Simulation summary

| Compound | Space group | System | Functional | Remark | Result | measured |
|---|---|---|---|---|---|---|
| Magnéli phase Ti9O17 | - | -1% equibiaxial strain in (010) | GFN1-xTB (tight binding) | - | volume 9 Å³ per atom | unstrained Ti9O17 (P-1): volume = 10.53 Å³/atom (diffraction) |
| YZrPt2 | Amm2 | - | r2SCAN | - | D_calc 11.58 g/cm^3; cohesive energy 6.52 eV atom⁻¹; electronic density of states at the Fermi level N(E_F) 0.683 per eV per atom | - |
| CaCuMgVSe4 | P1 | - | r2SCAN | - | enthalpy of formation -1.2 eV atom⁻¹ | - |
| α-zinc diphosphide | - | - | HSE06 | - | magnetic moment per atom 0.0 μB per atom | - |
| magnesium indium bromide (MgInBr3) | Pnma, orthorhombic | (010) face, film thickness 7.8 Å | r2SCAN+rVV10 | - | surface EA 2.9 eV | - |
| scandium gallium tin carbide (Sc4GaSnC2) | P-6m2, hexagonal | - | r2SCAN | - | total DOS at the Fermi energy calculated with SOC 0.16 per eV per atom | - |
| potassium disulfate | C2/c, monoclinic | - | r2SCAN | - | RMS atomic displacement (K, a axis, 298 K) 0.159 Å; K rms displacement from equilibrium along b, ⟨u_b²⟩^(1/2), at 298 K 0.174 Å; rms thermal displacement of K atoms parallel to c at 298 K 0.140 Å; RMS atomic displacement (S, a axis, 298 K) 0.120 Å; S rms displacement from equilibrium along b, ⟨u_b²⟩^(1/2), at 298 K 0.140 Å; rms thermal displacement of S atoms parallel to c at 298 K 0.123 Å | - |
| BiO2 | C2/c | - | r2SCAN | - | conduction-band effective mass 0.80 m₀ | - |
| Ir4Si5 (100) on Sr3SiO5 (101) | - | - | r2SCAN+rVV10 | this method failed a lab check: work of separation | W_sep 1.66 J/m^2 | - |
| Rh7Al intermetallic | Fm-3m, cubic | - | PBEsol | - | DOS near E_F (about ±0.2 eV) 0.955 states/eV per atom; polycrystalline shear modulus in the Voigt-Reuss-Hill approximation 152.6 GPa; Young's modulus (Voigt–Reuss–Hill average) 386.1 GPa; elastic stiffness coefficient c11 412.3 GPa; elastic stiffness coefficient c12 204.3 GPa; elastic stiffness coefficient c44 197.4 GPa | - |
| Na2PdH2F8 | C2/m | - | HSE06 | - | calculated energy gap 4.3 eV | - |
| PdTi3S6 | R-3 | - | r2SCAN | - | real part ε_1 of the complex permittivity for 633 nm light 5.5; imaginary part of the dielectric function at 633 nm 13 | - |
| crystalline Ir3Pt/ZrO2 interface | - | - | r2SCAN | a learned potential made the glass; this method failed its lab check | metal gate effective work function 5.104 eV | - |
| HfAu8Zn2 intermetallic | C2/m, monoclinic | - | r2SCAN | - | absolute value of eQV_zz/h at the zinc nucleus 5.31 MHz; highest Zn NQR frequency 1.59 MHz | - |
| MoOF | C2/m, monoclinic | - | HSE06 | - | highest Mo on-site moment magnitude within atom-centered spheres 1.68 Bohr magnetons | - |
| cesium indium iodide (Cs2InI5) | P4/mmm, tetragonal | - | LDA | - | conduction-band effective mass 0.30 m₀ | - |